Simulation summary

Within r2SCAN+U, NdNiO₂ (space group P4/mmm) is found to have a nearest neighbours (Ni–O) of 1.97 Å and a nearest neighbours (Nd–O) of 2.56 Å.
CaInSn (space group P63/mmc) was studied in DFT (r2SCAN), where its formation energy equals -0.5 eV per atom.
spinel Y₂MgSe₄ was studied in r2SCAN+rVV10, where its highest phonon frequency equals 292 cm-1, its highest longitudinal phonon frequency at gamma equals 292 cm-1, its mean phonon frequency equals 151 cm-1, its Debye temperature of the mean phonon frequency equals 290 K, its widest phonon gap equals 0 cm-1 and its zero point energy equals 28.2 meV/atom.
Within DFT (r2SCAN), CaTi₂IrO₈ (space group Cmmm) is found to have a volume of 11 Å³ per atom.
TaCo3Ga2 (space group P-3m1) was studied in DFT (r2SCAN), where its bulk modulus equals 204 GPa.
ordered Mg₀.₇₅Zn₀.₂₅O (space group Pmmm) (600 K) was studied in DFT (r2SCAN), where its lattice thermal conductivity within one 100 nm grain (a) equals 7.3 W/(m K), its lattice thermal conductivity within one 100 nm grain (b) equals 5.3 W/(m K) and its lattice thermal conductivity within one 100 nm grain (c) equals 4.9 W/(m K).
Within DFT (r2SCAN), a (112) slab of DyTiFe₅Co₆ (space group Imm2) is found to have a surface energy of 2.2 J/m².
amorphous Sb48Te29Se23 was studied in r2SCAN+rVV10 (remark: a learned potential made the glass; this method failed its lab check; its conductivities tend to be low), where its Allen-Feldman thermal conductivity (100 K) equals 0.159 W/(m K), its Allen-Feldman thermal conductivity (150 K) equals 0.167 W/(m K), its Allen-Feldman thermal conductivity (200 K) equals 0.170 W/(m K), its Allen-Feldman thermal conductivity (250 K) equals 0.171 W/(m K), its Allen-Feldman thermal conductivity (400 K) equals 0.173 W/(m K) and its Allen-Feldman thermal conductivity (500 K) equals 0.173 W/(m K).
Within DFT (r2SCAN), AlSb (space group P6₃/mmc) ((0001)-plane biaxial strain: +2%, cell clamped out of plane) is found to have a lowest optical phonon at the zone centre (negative if imaginary) of 94.97 cm⁻¹.
N-type carriers in takedaite (Ca₃(BO₃)₂) was studied in HSE06 + SOC, where its Seebeck coefficient at 900 K (doping 1e+18 per cm³) equals -556 μV/K, its Seebeck coefficient at 900 K (doping 1e+19 per cm³) equals -359 μV/K and its Seebeck coefficient at 900 K (doping 1e+20 per cm³) equals -175 μV/K.
Within DFT (r2SCAN), ordered CuGaSe₀.₅S₁.₅ (space group C2) (remark: signs depend on the cell's orientation) is found to have a Pockels coefficient (r61) of 1.14 pm/V and a Pockels coefficient (r22) of -0.67 pm/V.
Within DFT (PBEsol), NdB₄ (space group P4/mbm) is found to have a formation energy of -0.6 eV per atom. Measurements on it find a formation enthalpy of -266 kJ/mol (at 298 K).